{"compound": "CuScOTe", "space_group": "P4/nmm, tetragonal", "method": "DFT-r2SCAN", "cell volume per atom [Å³ per atom]": 16.8}
{"compound": "YScB₄", "space_group": "Pmmm, orthorhombic", "system": "superlattice with 1/1 periodicity", "method": "DFT-PBEsol", "cell volume per atom [Å³ per atom]": 10.9}
{"compound": "Cd3(AsO4)2", "space_group": "P21/c", "method": "r2SCAN+rVV10", "cell volume per atom [Å³ per atom]": 13.8, "lab value": "volume = 13.91 Å³/atom (diffraction)"}
{"compound": "C17H14Cu2I2NP", "space_group": "P-1", "method": "r2SCAN+rVV10", "cell volume per atom [Å³ per atom]": 12.1}
{"compound": "MnF₄", "space_group": "I4₁md, tetragonal", "method": "r2SCAN+U", "cell volume per atom [Å³ per atom]": 11.4}
{"compound": "As₄Se₃", "space_group": "Pnma, orthorhombic", "method": "rVV10", "cell volume per atom [Å³ per atom]": 28.4}
{"compound": "Ba₃SrNb₂O₉", "space_group": "P6₃/mmc, hexagonal", "system": "(0001) biaxial strain, ε = +1%", "method": "DFT-r2SCAN", "cell volume per atom [Å³ per atom]": 16.8, "lab value": "unstrained Ba3SrNb2O9 (P63/mmc): volume = 16.33 Å³/atom (diffraction)"}
{"compound": "ZnAlBO4", "space_group": "I-4", "system": "at 8 GPa", "method": "DFT-HSE06", "cell volume per atom [Å³ per atom]": 9.7}
{"compound": "CaMgB₄", "space_group": "Cmmm, orthorhombic", "method": "DFT-r2SCAN", "cell volume per atom [Å³ per atom]": 11.0}
{"compound": "CsLiBeCl₄", "space_group": "P2₁/m, monoclinic", "method": "r2SCAN+rVV10", "cell volume per atom [Å³ per atom]": 24.2}
{"compound": "ZrNbMo", "space_group": "Imma, orthorhombic", "method": "DFT-r2SCAN", "cell volume per atom [Å³ per atom]": 19.2}
{"compound": "WF₃", "space_group": "C2/m, monoclinic", "method": "r2SCAN+rVV10", "cell volume per atom [Å³ per atom]": 11.6}
{"compound": "AgMn₂Te₄", "space_group": "Fd3̄m, cubic", "method": "r2SCAN+rVV10", "cell volume per atom [Å³ per atom]": 27.3}
{"compound": "Pb₂MgSn₃Se₆", "space_group": "C2/m, monoclinic", "method": "DFT-PBEsol", "cell volume per atom [Å³ per atom]": 26.3}
{"compound": "Pd₄Au₃Zn", "space_group": "I4/mmm, tetragonal", "method": "DFT-r2SCAN", "cell volume per atom [Å³ per atom]": 15.7}
{"compound": "Sn₅Ge₄Si", "space_group": "Imm2, orthorhombic", "system": "external pressure of 4 GPa", "method": "BLYP", "cell volume per atom [Å³ per atom]": 29.1}
{"compound": "Rb₃Bi(AsO₄)₂", "space_group": "P3̄m1, trigonal", "method": "DFT-r2SCAN", "cell volume per atom [Å³ per atom]": 17.8}
{"compound": "Rh₃Cu₇", "space_group": "C2/m, monoclinic", "method": "DFT-r2SCAN", "cell volume per atom [Å³ per atom]": 12.3}
{"compound": "CuMo₂SbO₈", "space_group": "C2/c, monoclinic", "method": "DFT-r2SCAN", "cell volume per atom [Å³ per atom]": 12.2, "lab value": "volume = 12.21 Å³/atom (diffraction)"}
{"compound": "Ca₂YAl₉", "space_group": "R3̄m, rhombohedral", "method": "DFT-r2SCAN", "cell volume per atom [Å³ per atom]": 19.9}
{"compound": "Ba4TeSe2S", "space_group": "Imma", "method": "r2SCAN+rVV10", "cell volume per atom [Å³ per atom]": 37.0}
{"compound": "AgAuSb", "space_group": "F4̄3m, cubic", "method": "DFT-r2SCAN", "cell volume per atom [Å³ per atom]": 22.7}
{"compound": "AgAu₂I₄", "space_group": "C2, monoclinic", "method": "DFT-r2SCAN", "cell volume per atom [Å³ per atom]": 35.3}
{"compound": "C₄H₁₂N₆", "space_group": "P2₁/c, monoclinic", "method": "r2SCAN+rVV10", "cell volume per atom [Å³ per atom]": 7.4, "lab value": "volume = 7.92 Å³/atom (295 K, diffraction)"}
{"compound": "Ca₂EuCu₂O₄Cl₂", "space_group": "I4/mmm, tetragonal", "method": "DFT-r2SCAN", "cell volume per atom [Å³ per atom]": 14.8}
{"compound": "C11H15AgCl2N2O2", "space_group": "P1", "method": "r2SCAN+D3(BJ)", "cell volume per atom [Å³ per atom]": 9.8}
{"compound": "CaZrIrAl", "space_group": "F4̄3m, cubic", "method": "DFT-r2SCAN", "cell volume per atom [Å³ per atom]": 18.1}
{"compound": "MgIrPtAl", "space_group": "F4̄3m, cubic", "method": "DFT-r2SCAN", "cell volume per atom [Å³ per atom]": 14.2}
{"compound": "MnRu₂Li", "space_group": "R3̄m, rhombohedral", "system": "external pressure of 12 GPa", "method": "PET-OMat-S (machine-learned potential)", "cell volume per atom [Å³ per atom]": 11.5}
{"compound": "BaCeAg₂Cl₈", "space_group": "P1̄, triclinic", "method": "r2SCAN+rVV10", "cell volume per atom [Å³ per atom]": 26.4}
{"compound": "BiMn₂OsO₈", "space_group": "Cmmm, orthorhombic", "method": "r2SCAN+U", "cell volume per atom [Å³ per atom]": 11.4}
{"compound": "beta-SeO2", "space_group": "Pmc21", "system": "-1.6% biaxial strain in the (001) plane", "method": "HSE06+D3(BJ)", "cell volume per atom [Å³ per atom]": 13.8, "lab value": "unstrained SeO2 (P42/mbc): volume = 14.65 Å³/atom (173 K, diffraction)"}